Computed values

Q: What does PBE give for trigonal TiSiC₂ [P3m1] (+1% [11̄00] uniaxial strain)?
A: The volume per atom is 12.0 Å3/atom.

Q: What does r2SCAN give for orthorhombic lutetium rhodium sulfide LuRhS₃ [Pnma]?
A: The bulk modulus B is 104 GPa.

Q: What does r2SCAN+rVV10 give for hexagonal cesium niobium bromide Cs₃Nb₂Br₉ [P6₃/mmc]?
A: The volume per atom is 33.1 Å3/atom.

Q: What does r2SCAN give for ZrZnInAl [Pmmm]?
A: The minimum over directions of the r2SCAN phonon-limited resistivity ρ at 300 K is 7.10 μΩ cm, the ρ_max/ρ_min over crystal directions in r2SCAN is 1.26, the phonon-limited resistivity at 77 K from the Ziman formula (r2SCAN) is 1.05 μΩ cm, the phonon-limited temperature coefficient of resistivity α (r2SCAN, 300 K) is 0.371 % per K, the Drude momentum relaxation time at T = 300 K calculated with r²SCAN is 21.6 fs and the r2SCAN plasma frequency is 5.42 eV.

In the lab, CdZnSe2 (alloy, F-43m) shows a band gap of 2.1 eV (experimental value quoted from Adachi's 2009 compilation).
Task: estimate the LDA result for tetragonal cadmium zinc selenide CdZnSe₂ [P4̄m2].
Answer: calculated direct band gap 0.831 eV

Q: What does MACE-MPA-0+D3(BJ) (machine-learned potential) give for a two-dimensional structure of BiSbSeTe₂ (double layer, interlayer rotation 180°, Te at the Se top site)?
A: The adhesion energy between the two layers is 0.433 J m-2.

Q: What does r2SCAN+rVV10 give for hexagonal Cs₂Po [P6̄2m]?
A: The heat of formation is -1.13 eV per atom.

Q: What does LDA give for Li2YF5 [Pmmn]?
A: The volume per atom is 11.2 Å3/atom.